With HISS, we obtain for Sr2PtAu [P4/mmm] a computed band gap of 0.00 eV. With HSE06 hybrid DFT, we obtain for Zr2TiN [P6_3/mmc] a computed band gap of 0.00 eV. In the lab, LiMgP (cubic MgAgAs type (C1b, half-Heusler), F-43m) shows a band gap of 2.3 eV (powder, 300 K, UV-Vis diffuse reflectance). With HSE06 hybrid DFT, we obtain for LiMgP [Pnma] a computed band gap of 2.16 eV. With HSE06 hybrid DFT, we obtain for NiTeSe2 [R-3m] a computed band gap of 0.00 eV. Calculations on Ca5VO6 [C2/m] with HSE06 hybrid DFT yield a computed band gap of 3.20 eV. In experiments on CdIn2S4 (Fd-3m), the band gap is 2.2 eV (spinel, 298 K, indirect). With LC-ωPBE, we obtain for cubic cadmium indium sulfide (on the r2SCAN structure) a computed band gap of 7.10 eV. With r2SCAN+rVV10, we obtain for Ga2Nb3S6 [R32] a computed band gap of 0.00 eV. Calculations on Mg6S5Se [C2/m] with HSE06 hybrid DFT yield a computed band gap of 3.53 eV. With HSE06 hybrid DFT, we obtain for Y2ZrSe5 [Pnma] a computed band gap of 1.63 eV. With HSE06 hybrid DFT, we obtain for C13H14ClN3O2 [P21] a computed band gap of 4.43 eV. Calculations on La3BiSe2 [P-3m1] with BEEF-vdW yield a computed band gap of 0.00 eV. With r2SCAN+U+rVV10, we obtain for SnV2O5 [Cmcm] a computed band gap of 1.84 eV. Calculations on TaVSi2As2 [P4mm] with HSE06 hybrid DFT yield a computed band gap of 0.00 eV. Calculations on NaSbBr2F4 [P4_2/m] with r2SCAN meta-GGA yield a computed band gap of 3.03 eV. Calculations on Na2AuCoO4 [Pm] with DD-r2SCANH yield a computed band gap of 4.07 eV. With DFT-LDA, we obtain for the (11-20) surface of Pt2NiCuAl6 [P3m1] (8.3 Å film) a computed band gap of 0.00 eV. Calculations on In7S10 [R32] with HSE06 hybrid DFT yield a computed band gap of 2.65 eV. Calculations on TiHf2NbO8 [Cmmm] with HSE06 hybrid DFT yield a computed band gap of 1.85 eV. Calculations on Th3P4-type La3S4 with HSE06 hybrid DFT yield a computed band gap of 0.00 eV. With HSE06 hybrid DFT, we obtain for ScZnAsO [P4/nmm] a computed band gap of 1.15 eV. With HSE06 hybrid DFT, we obtain for FeSe2O5 [Pbcn] a computed band gap of 2.83 eV. Calculations on ordered Fe4CoSn0.5Ge0.5 [I4/mmm] with HSE06 hybrid DFT yield a computed band gap of 0.00 eV. Experimentally, As (Cmce) has a band gap of 0.29 eV (quoted from a scanning tunnelling study). Calculations on alpha-arsenic with HSE06+D3 yield a computed band gap of 0.00 eV. Calculations on CaPt2Ga4 [Pnma] with r2SCAN meta-GGA yield a computed band gap of 0.00 eV. With r2SCAN meta-GGA, we obtain for NaPtVO5 [C2/c] a computed band gap of 0.00 eV. Calculations on Pt5Sn2 [P4/mmm] (+1% uniaxial strain along [110]) with rev-vdW-DF2 yield a computed band gap of 0.00 eV. Calculations on NaMgIrO4 [Imma] with HSE06 hybrid DFT yield a computed band gap of 2.03 eV. With HSE06 hybrid DFT, we obtain for C26H32F2S2 [P-1] a computed band gap of 2.98 eV. Calculations on SrMgZn(101) surface [P4/nmm] (7.9 Å film) with HSE03 yield a computed band gap of 0.00 eV. Calculations on SrPd3Au2 [P6/mmm] with r2SCAN meta-GGA yield a computed band gap of 0.00 eV. With HSE06 hybrid DFT, we obtain for Be3WMo2N6 [P3m1] a computed band gap of 1.62 eV. Calculations on CeAcPa2O8 [I-4m2] with r2SCAN meta-GGA yield a computed band gap of 0.11 eV.